Computed values

Compound	Symmetry	Theory	Result	experimental value
Sr2LaSb3O11	Pn-3	r2SCAN	shear modulus 65 GPa; Young's modulus 165 GPa	-
C14H14N4O4	P-1, triclinic	r2SCAN+rVV10	shear modulus 9.6 GPa; Young's modulus 24.8 GPa; Poisson ratio 0.29; density 1.55 g/cm³; hydrostatic bulk modulus 13.8 GPa; universal anisotropy index 8.4	-
Sc3PtCu2	P-3m1, trigonal	PBEsol	shear modulus 44 GPa; Young's modulus 118 GPa	-
TiV2Pd	P42/mmc	r2SCAN	shear modulus 73.8 GPa; Young's modulus 189 GPa; Poisson ratio 0.28; density 7.30 g/cm³; hydrostatic bulk modulus 146 GPa; universal anisotropy index 0.33	-
Fe2Ni9Ir	P4/mmm	r2SCAN	shear modulus 98.8 GPa; Young's modulus 258 GPa; Poisson ratio 0.31; density 10.3 g/cm³; hydrostatic bulk modulus 221 GPa; universal anisotropy index 0.76	-
Ga3SiCN3	P3m1, trigonal	r2SCAN+rVV10	shear modulus 131 GPa; Young's modulus 325 GPa	-
K2CuSb	Cmcm, orthorhombic	r2SCAN	shear modulus 9 GPa; Young's modulus 23 GPa	-
RhSbP	P21/c, monoclinic	r2SCAN	shear modulus 91.6 GPa; Young's modulus 227 GPa; Poisson ratio 0.24; density 7.65 g/cm³; hydrostatic bulk modulus 142 GPa; universal anisotropy index 0.52	-
GdSnI8O23Cl	P1, triclinic	r2SCAN+rVV10	shear modulus 16 GPa; Young's modulus 41 GPa	-
C2S	Pbcm, orthorhombic	r2SCAN	shear modulus 50 GPa; Young's modulus 130 GPa	Ca2SiO4 (phase not stated): Young's modulus 140 GPa
A15 trichromium silicide	-	r2SCAN	shear modulus 160 GPa; Young's modulus 352 GPa; Poisson ratio 0.10; density 6.67 g/cm³; hydrostatic bulk modulus 147 GPa; universal anisotropy index 0.04	shear modulus 137 GPa, Young's modulus 351 GPa, Poisson's ratio 0.286, density 6.46 g/cm³ (X-ray density)
BaCu4P10	R3m	r2SCAN	shear modulus 47.4 GPa; Young's modulus 119 GPa; Poisson ratio 0.26; density 4.08 g/cm³; hydrostatic bulk modulus 82.3 GPa; universal anisotropy index 0.77	-
La4Al6O15	C2/c, monoclinic	r2SCAN	shear modulus 32.6 GPa; Young's modulus 87.0 GPa; Poisson ratio 0.33; density 4.71 g/cm³; hydrostatic bulk modulus 82.8 GPa; universal anisotropy index 0.92	-
Pd2Sn3	P63/mmc, hexagonal	r2SCAN	shear modulus 33.5 GPa; Young's modulus 90.5 GPa; Poisson ratio 0.35; density 8.79 g/cm³; hydrostatic bulk modulus 99.7 GPa; universal anisotropy index 0.43	-
Na2ZnS2	Ibam, orthorhombic	r2SCAN	shear modulus 16 GPa; Young's modulus 41 GPa	-
Ca8AuBi5	I-4, tetragonal	r2SCAN+rVV10	shear modulus 20.4 GPa; Young's modulus 52.0 GPa; Poisson ratio 0.27; density 5.99 g/cm³; hydrostatic bulk modulus 38.1 GPa; universal anisotropy index 0.48	-